- Hg5Au6 (P63/mcm, 22 atoms per cell, diffraction): unit-cell volume (lab-measured) 429.9 Å³
- EuBe13 (NaZn13 type, Fm-3c, Z = 8): unit-cell volume (lab-measured) 1089 Å³
- C2HO3N (P21, Z = 6, 293 K, diffraction): unit-cell volume (lab-measured) 459.5 Å³
- K2PtCl6 (Fm-3m, 36 atoms per cell, 8 K, diffraction): unit-cell volume (lab-measured) 898.3 Å³
- HoInAu2 (Fm-3m, 16 atoms per cell, diffraction): unit-cell volume (lab-measured) 324.2 Å³
- Rh (fcc, Fm-3m, 4 atoms per cell): unit-cell volume (lab-measured) 54.44 Å³
- NaAu3Ge (cubic, Pa-3, 40 atoms per cell, single crystal, single-crystal X-ray diffraction): unit-cell volume (lab-measured) 734.1 Å³
- TiSe (Pnma, 8 atoms per cell, diffraction): unit-cell volume (lab-measured) 140.5 Å³
- Cs2RuO4 (orthorhombic, Pnma, 28 atoms per cell, 300 K, Pnma setting, powder XRD): unit-cell volume (lab-measured) 630.9 Å³
- KH2PO4 (I-42d, Z = 4, 298 K): unit-cell volume (lab-measured) 387.4 Å³
- BaZrO3 (cubic perovskite, Pm-3m, Z = 1, powder, undoped, XRD Rietveld refinement): unit-cell volume (lab-measured) 73.81 Å³
- SrGa12O19 (magnetoplumbite, hexagonal, P63/mmc, 64 atoms per cell, powder, 16 K, diffraction refinement): unit-cell volume (lab-measured) 661.4 Å³
- WGe2 (MoSi2 type, I4/mmm, 6 atoms per cell, Ge-rich limit of homogeneity range, quenched from 77 kbar synthesis, X-ray powder diffraction): unit-cell volume (lab-measured) 90.3 Å³
- Fe2P (C22 type, P-62m, Z = 3, X-ray diffraction): unit-cell volume (lab-measured) 103 Å³
- ZnCr2O4 (cubic spinel, Fd-3m, 56 atoms per cell): unit-cell volume (lab-measured) 573.9 Å³
- Na10EuSn12 (I-43m, 46 atoms per cell, diffraction): unit-cell volume (lab-measured) 1412 Å³